When face-centered cubic Pt (at a pressure of 3 GPa) is calculated with DFT (r2SCAN), the electron-phonon coupling parameter is 0.660 and the electronic mean free path ℓ at room temperature is 5.381 nm. Experimentally, Pt (Fm-3m) at ambient pressure has an electron–phonon coupling constant of 0.6 (empirical, from tunnelling, Tc and specific heat). When BaSn (Cmcm, No. 63) is calculated with DFT (PBEsol) (remark: doubtful), the electron-phonon coupling parameter is 0.180 and the electronic mean free path ℓ at room temperature is 8.950 nm. When CsCl-type ScCu (fixed ScPt cell) is calculated with DFT (PBEsol), the electron-phonon coupling parameter is 0.476 and the electronic mean free path ℓ at room temperature is 4.025 nm. We ran DFT (r2SCAN) on rock-salt HfN (Fm-3m, No. 225) and found that its electron-phonon coupling parameter is 0.970 and its electronic mean free path ℓ at room temperature is 4.320 nm. When fcc Cu (at a pressure of 3 GPa) is calculated with DFT (r2SCAN), the electron-phonon coupling parameter is 0.120 and the electronic mean free path ℓ at room temperature is 41.47 nm. In the lab, Cu (Fm-3m) at ambient pressure shows an electron–phonon coupling constant of 0.08 (femtosecond pump-probe reflectivity). When V (Im-3m, No. 229) (ε = +1.5% along [001], all other strain components zero) is calculated with DFT (PBEsol) (remark: doubtful), the electron-phonon coupling parameter is 1.586. In experiments on unstrained V (Im-3m), the electron–phonon coupling constant is 0.6 (empirical, from tunnelling or Tc measurements). When CsCl-type ZrRu is calculated with DFT (r2SCAN), the electron-phonon coupling parameter is 0.158 and the electronic mean free path ℓ at room temperature is 35.26 nm. We ran DFT (r2SCAN) on infinite-layer CaCuO2 (biaxially strained by +2% in the (100) plane) and found that its electron-phonon coupling parameter is 0.123 and its electronic mean free path ℓ at room temperature is 27.31 nm. When LaIn3 (Pm-3m) is calculated with DFT (r2SCAN) (remark: doubtful), the electron-phonon coupling parameter is 0.594. When it is measured, the electron–phonon coupling constant is 0.44 (by McMillan's formula, from Tc and heat capacity). We ran DFT (r2SCAN) on cubic ReO3 (Pm-3m) (remark: doubtful) and found that its electron-phonon coupling parameter is 0.216 and its electronic mean free path ℓ at room temperature is 24.37 nm. We ran DFT (r2SCAN) on K (Im-3m) (at 2 GPa) and found that its electron-phonon coupling parameter is 0.056 and its electronic mean free path ℓ at room temperature is 81.29 nm. Measurements on K (Im-3m) at ambient pressure find an electron–phonon coupling constant of 0.13 (empirical, from tunnelling, Tc and specific heat). When famatinite Cu3SbS4 (strained +2.25% in shear between [110] and [001]) is calculated with DFT (PBEsol) (remark: doubtful), the electron-phonon coupling parameter is 0.264 and the electronic mean free path ℓ at room temperature is 6.507 nm. We ran DFT (PBEsol) on Au (Fm-3m, No. 225) and found that its electron-phonon coupling parameter is 0.166 and its electronic mean free path ℓ at room temperature is 35.98 nm. Measurements on it find an electron–phonon coupling constant of 0.13 (femtosecond pump-probe reflectivity). We ran DFT (r2SCAN) on B2 RuGa and found that its electron-phonon coupling parameter is 0.507 and its electronic mean free path ℓ at room temperature is 5.905 nm. When B2 RuSi is calculated with DFT (PBEsol), the electron-phonon coupling parameter is 0.152 and the electronic mean free path ℓ at room temperature is 42.48 nm. When B2 YAu is calculated with DFT (PBEsol) (remark: doubtful), the electron-phonon coupling parameter is 0.627 and the electronic mean free path ℓ at room temperature is 4.464 nm. We ran DFT (r2SCAN) on Ta (Im-3m, No. 229) (at a pressure of 3 GPa) and found that its electron-phonon coupling parameter is 0.993 and its electronic mean free path ℓ at room temperature is 3.519 nm. When Ta (Im-3m) at ambient pressure is measured, the electron–phonon coupling constant is 0.73 (tunnelling). When NbRe (Cmme) is calculated with DFT (PBEsol), the electron-phonon coupling parameter is 1.624 and the electronic mean free path ℓ at room temperature is 3.256 nm. When Ag (Fm-3m, No. 225) (strained +4.5% in shear between [110] and [001]) is calculated with DFT (PBEsol), the electron-phonon coupling parameter is 0.123 and the electronic mean free path ℓ at room temperature is 52.45 nm. Experiment gives unstrained Ag (Fm-3m) an electron–phonon coupling constant of 0.1 (empirical, from tunnelling, Tc and specific heat). We ran DFT (PBEsol) on rock-salt ScSb (at a pressure of 1.5 GPa) and found that its electron-phonon coupling parameter is 0.116 and its electronic mean free path ℓ at room temperature is 26.20 nm. We ran DFT (r2SCAN) on rock-salt TaC (Fm-3m) and found that its electron-phonon coupling parameter is 0.994 and its electronic mean free path ℓ at room temperature is 3.567 nm. As measured, it has an electron–phonon coupling constant of 0.62. When cubic antiperovskite Ca3SnN is calculated with DFT (r2SCAN) (remark: doubtful), the electron-phonon coupling parameter is 0.391. When Ta2Si (I4/mcm, No. 140) (biaxially strained by +1% in the (110) plane) is calculated with DFT (PBEsol), the electron-phonon coupling parameter is 0.387 and the electronic mean free path ℓ at room temperature is 4.991 nm. When B2 MgAg (Pm-3m) is calculated with DFT (PBEsol), the electron-phonon coupling parameter is 0.229 and the electronic mean free path ℓ at room temperature is 25.54 nm. We ran DFT (PBEsol) on NaTl-type LiZn (strained +3.6% in shear between [001] and [110]) and found that its electron-phonon coupling parameter is 0.429 and its electronic mean free path ℓ at room temperature is 11.72 nm. When MgAlSi (P4/nmm, No. 129) is calculated with DFT (PBEsol) (remark: doubtful), the electron-phonon coupling parameter is 0.459 and the electronic mean free path ℓ at room temperature is 10.74 nm.